Simulation summary

Q: What does r²SCAN give for Zn2Ga10Sn (space group Fmmm, No. 69)?
A: The electron occupation of the 5s subshell per tin atom is 1.7, the normalized first moment of the occupied Sn 5s projected density of states about E_F is -6.23 eV, the electron occupation of the 5p subshell per tin atom is 2.3 and the normalized first moment of the occupied Sn 5p projected density of states about E_F is -2.90 eV.

Q: What does HSE06 give for the Ti4FeRh (101) surface (space group P4/mmm, No. 123) (8.6 Å film)?
A: The work function Φ is 3.26 eV.

Q: What does r²SCAN give for Zr2VAu (space group P4/mmm, No. 123)?
A: The ρλ product along the least favorable axis is 19.4 ×10⁻¹⁶ Ω m².

Task: estimate the r²SCAN result for HfGe (space group Pnma, No. 62).
Answer: electron occupation of the 5d subshell per hafnium atom 3.2, normalized first moment of the occupied Hf 5d projected density of states about E_F -2.82 eV, electron occupation of the 4s subshell per germanium atom 1.2, normalized first moment of the occupied Ge 4s projected density of states about E_F -9.81 eV, electron occupation of the 4p subshell per germanium atom 2.9 and normalized first moment of the occupied Ge 4p projected density of states about E_F -3.99 eV

Q: What does r²SCAN give for La3Cu3Au2 (space group Cmcm)?
A: The density of states at the Fermi energy is 0.73 per eV per atom.

Q: What does r²SCAN give for MnCuAu2 (space group I4/mmm, No. 139)?
A: The EFG V_zz (Mn) is -0.32 ×10²¹ V/m², the magnitude of the Mn quadrupole coupling constant is 2.58 MHz, the highest Mn NQR frequency is 0.772 MHz, the EFG V_zz (Cu) is -0.83 ×10²¹ V/m² and the η of the EFG at Cu is 0.10.

Task: estimate the r2SCAN+rVV10 result for CdZnSn2As4 (space group I-4, No. 82) (at 300 K).
Answer: frequency at which the normalised accumulated lattice thermal conductivity for 100 nm crystallites reaches 50% 46 cm^-1 and frequency at which the normalised accumulated lattice thermal conductivity for 100 nm crystallites reaches 90% 111 cm^-1

Task: estimate the r²SCAN result for SrZn4Sn3 (space group P4/mmm).
Answer: density of states at the Fermi energy 0.31 per eV per atom

Q: What does r2SCAN with HSE06 band edges give for the S vacancy (V(S)) in Cu2ZnSiSe2S2 (space group C2, No. 5) (remark: further charges may be stable)?
A: The ZPL position for hole capture by a center of charge -1 is 1.37 eV, the Franck–Condon shift for hole capture at charge -1 is 0.21 eV, the mean phonon energy ħω for hole capture at q = -1 is 25 meV, the lower bound on the HR factor for hole capture at charge -1 is 8.6, the classical activation barrier to radiationless hole capture at a centre of charge -1 is 1.56 eV and the peak emission energy E_em for hole capture at charge -1 (if radiative) is 1.16 eV.

Task: estimate the r2SCAN+rVV10 result for thorium monotelluride (100) on pentaniobium trisilicide (110).
Answer: work of separation 3.48 J/m^2, minimum interfacial distance 2.81 angstrom and ΔΦ (film relative to the substrate) -0.429 eV

Q: What does r²SCAN give for ScHfCoIr (space group F-43m, No. 216)?
A: The DOS at the Fermi level (SOC included) is 0.29 per eV per atom and the cohesive energy including spin-orbit coupling is 6.06 eV/atom.

Q: What does HSE06 give for CeLuCu2O2Te2 (space group P4mm, No. 99)?
A: The computed direct gap E_g^dir is 2.22 eV.

Task: estimate the r²SCAN result for Cu2AsS4 (space group I-42m).
Answer: L* (CIELAB colour) 51, CIELAB a* (+ red, − green) 14, b* value -6 and chroma (C*_ab) 15

Q: What does r²SCAN give for YGaIrO6 (space group P-31c, No. 163) (at 600 K)?
A: The frequency at which the normalised accumulated lattice thermal conductivity for 100 nm crystallites reaches 50% is 69 cm^-1 and the frequency at which the normalised accumulated lattice thermal conductivity for 100 nm crystallites reaches 90% is 171 cm^-1.

Q: What does HSE06 give for HgCdAsBr (space group Pmma, No. 51)?
A: The computed monolayer band gap is 2.35 eV.

Task: estimate the r2SCAN+rVV10 result for Sr3TaAs3O (space group Pnma, No. 62).
Answer: V/N 27.6 A^3/atom
Measurements on it find a volume of 27.70 Å³/atom (293 K, diffraction).

Task: estimate the r²SCAN result for potassium hexafluoroarsenate (space group R-3m, No. 166).
Answer: electron effective mass m_n* (density of states) 0.87 m₀, conduction band effective density of states N_c at 300 K 2e+19 cm^-3, energy distance from the lowest conduction band to the next 4.60 eV, hole effective mass 4.2 m₀, hole density-of-states effective mass 4.3 m₀ and N_V (300 K) 2.3e+20 cm^-3

Q: What does r2SCAN+rVV10 give for the cadmium tin phosphide chalcopyrite (101) surface?
A: The γ_surf is 0.82 J/m^2.

Task: estimate the r²SCAN result for PbCl2-type thorium(IV) sulfide.
Answer: average self-force constant of Th 154 N/m and average self-force constant of S 110 N/m

Task: estimate the HSE06 result for Os replacing Al (Os(Al)) in amorphous Al40O60 (mean over sites) (remark: this method missed its lab check; a learned potential made the glass; often inside a band).
Answer: vertical CTL (+2 → +3) vs. VBM -0.83 eV, vertical charge transition level below the CBM, charge +2 to +3 6.28 eV, vertical CTL (0 → -1) vs. VBM 5.53 eV and vertical charge transition level below the CBM, charge 0 to -1 -0.06 eV

Q: What does r²SCAN give for Sc3Zr3RuTe2 (space group P-62m, No. 189)?
A: The V/N is 21.4 A^3/atom.

Task: estimate the r2SCAN+rVV10 and r2SCAN result for B4 magnesium selenide.
Answer: largest thickness-shear coupling k² 6.8 %, largest effective e_31 of a substrate-clamped film 0.43 C m⁻² and energy harvesting figure of merit in the optimum orientation 2.9 GPa

Task: estimate the r²SCAN result for calcium nitride (space group C2/m, No. 12).
Answer: conduction-band effective mass 0.33 m₀

Q: What does r2SCAN+rVV10 give for P4/nmm ZrSiS(001) on Fd-3m LaRh2(100)?
A: The work of separation is 1.84 J/m^2, the minimum interfacial distance is 2.32 angstrom and the ΔΦ (film relative to the substrate) is 0.86 eV.